First-principles data

When Zn2Ru in I41/amd, tetragonal is calculated with r2SCAN, the formation energy from the elements is -0.09 eV atom⁻¹. We ran r2SCAN+U and HSE06 on FeSb3(PO4)6 in R3 and found that its elastic stiffness constant C15 is 3.2 GPa. We ran r2SCAN on Al4Ga2Sc3 in C2/m, monoclinic and found that its ε′(633 nm) is -0.63 and its imaginary relative permittivity (2nk) at 633 nm is 21. When ordered Si0.5Sn0.5 in P3m1, trigonal is calculated with r2SCAN, the cell volume per atom is 27.2 A^3/atom. We ran r2SCAN on Bi3Au8La in R3m, rhombohedral and found that its formation energy from the elements is -0.24 eV atom⁻¹. We ran r2SCAN+rVV10 on C24H26N4Ni2O16 in P-1, triclinic and found that its elastic stiffness constant C11 is 36.9 GPa, its elastic stiffness constant C12 is 17.1 GPa, its elastic stiffness constant C13 is 22.2 GPa, its elastic stiffness constant C22 is 18.8 GPa, its elastic stiffness constant C23 is 15.3 GPa and its elastic stiffness constant C33 is 57.7 GPa. When C28H29NO5 in P1, triclinic is calculated with r2SCAN+rVV10, the energy offset between the first and second valence bands is 1.04 eV. We ran r2SCAN on the (100) face of barium metaniobate (BaNb2O6) in Pbam, orthorhombic (top layer O, then O and O, from the bulk band edges) and found that its surface IP is 6.48 eV. We ran r2SCAN on ordered ZnGa0.5Al0.5 in P4/mmm, tetragonal and found that its formation energy from the elements is 0.07 eV atom⁻¹. When wurtzite zinc oxide in P63mc, hexagonal (+1.6% biaxial strain in the (10-10) plane, other dimensions held) is calculated with DD-r2SCANH, the theoretical band-gap energy is 2.58 eV. Experiment gives unstrained ZnO (P63mc) a band gap of 3.4 eV. When In3Te4 in R-3m, rhombohedral is calculated with HSE06+D3(BJ), the electronic DOS in a window of about ±0.2 eV centered on the Fermi energy is 0.185 states/eV per atom. We ran r2SCAN on K4Ge9O20 in I41/a and found that its distance to the convex hull is 0.0 meV/atom, its atomisation energy per atom is 4.81 eV atom⁻¹ and its mass per unit volume is 4.00 g/cm^3.